crystal, symmetry, system, experiment, functional, remark, result
Cu2RbS4V, Ama2, hole carriers, -, HSE06 with spin–orbit coupling, -, "Seebeck coefficient (1e+18 cm⁻³ doping, 300 K) 615 μV K⁻¹; Seebeck coefficient (1e+19 cm⁻³ doping, 300 K) 418 μV K⁻¹; Seebeck coefficient (1e+20 cm⁻³ doping, 300 K) 234 μV K⁻¹; Seebeck coefficient (1e+21 cm⁻³ doping, 300 K) 114 μV K⁻¹"
HfN2Ti2, Immm, -, -, GGA-PBEsol, -, shear elastic modulus 141 GPa; Young modulus 348 GPa
Fe3Ni2, C2/m, -, "Fe0.6Ni0.4 (alloy, Fm-3m): saturation moment per atom 1.8 μB (experimental value quoted from Swartzendruber et al.)", OFR2, -, net magnetization 1.81 μB/atom
InIr2Mg2RhY3, Amm2, -, -, r²SCAN, -, C11 128 GPa; C12 86.1 GPa; C13 85.8 GPa; C22 138 GPa; C23 78.5 GPa; C33 138 GPa
K2TeS3, Cc, -, "K2TeS3 (P21/c): volume 31.75 Å³/atom (293 K, diffraction)", r²SCAN, -, cell volume per atom 31.6 Å³/atom
Eu2LiO6Ru, P21/c, -, -, r²SCAN, -, electron density-of-states effective mass 24 m0; N_c at 300 K 2.9e+21 cm⁻³; E(next same-spin CB) − E(lowest CB) 0.00 eV; effective hole mass 4.0 m0; DOS effective mass m*_DOS (holes) 6.7 m0; 300 K effective density of valence-band states N_V 4.3e+20 cm⁻³
"Pbca HfO2(010)/P42/mnm MoO2(100), which rearranged", -, -, -, r2SCAN+rVV10, an idealized interface; this method failed its lab check, static (relaxed-ion) inverse interfacial capacitance 1.0 m²/F; static EOT adder with relaxed ions 0.3 Å
CdGa4As4S, R3m, holes, -, HSE06 with spin–orbit coupling, -, largest ratio of power factor to scattering time at 300 K with a thermopower of at least 100 μV/K in magnitude 2.3 ×10¹⁰ W/(m K² s); largest ratio of power factor to scattering time at 600 K with a thermopower of at least 100 μV/K in magnitude 8.7 ×10¹⁰ W/(m K² s)
I6Li2Pt, R-3, -, -, r2SCAN+rVV10, -, m* of holes parallel to the (001) plane 3.0 m0; hole effective mass along c 0.72 m0
FN3Ta2, Amm2, -, -, r²SCAN, -, shear elastic modulus 68 GPa; Young modulus 179 GPa
Ti2Rh, I4/mmm, "(001) surface, ending in half a plane of Rh over Ti", -, r²SCAN, -, WF 3.43 eV
CrCo2Ge, Fm-3m, -, -, WC, -, calculated band gap 0.00 eV
BrIRb, C2/m, -, -, GGA-PBEsol, doubtful, hole effective mass m_h* harmonically averaged over directions 2.426 m0
AlCuPtRu, F-43m, -, -, SOGGA, -, cell volume per atom 13.6 Å³/atom
MnAlF5, Immm, -, -, HSE, -, calculated minimum direct band gap 6.03 eV
AlN, P42/mnm, interstitial N, -, r2SCAN with HSE06 band edges, -, number of unpaired electrons (q = +2) 1; number of unpaired electrons (q = +1) 2; number of unpaired electrons (q = 0) 1; number of unpaired electrons (q = -1) 0.00; number of unpaired electrons (q = -3) 0.00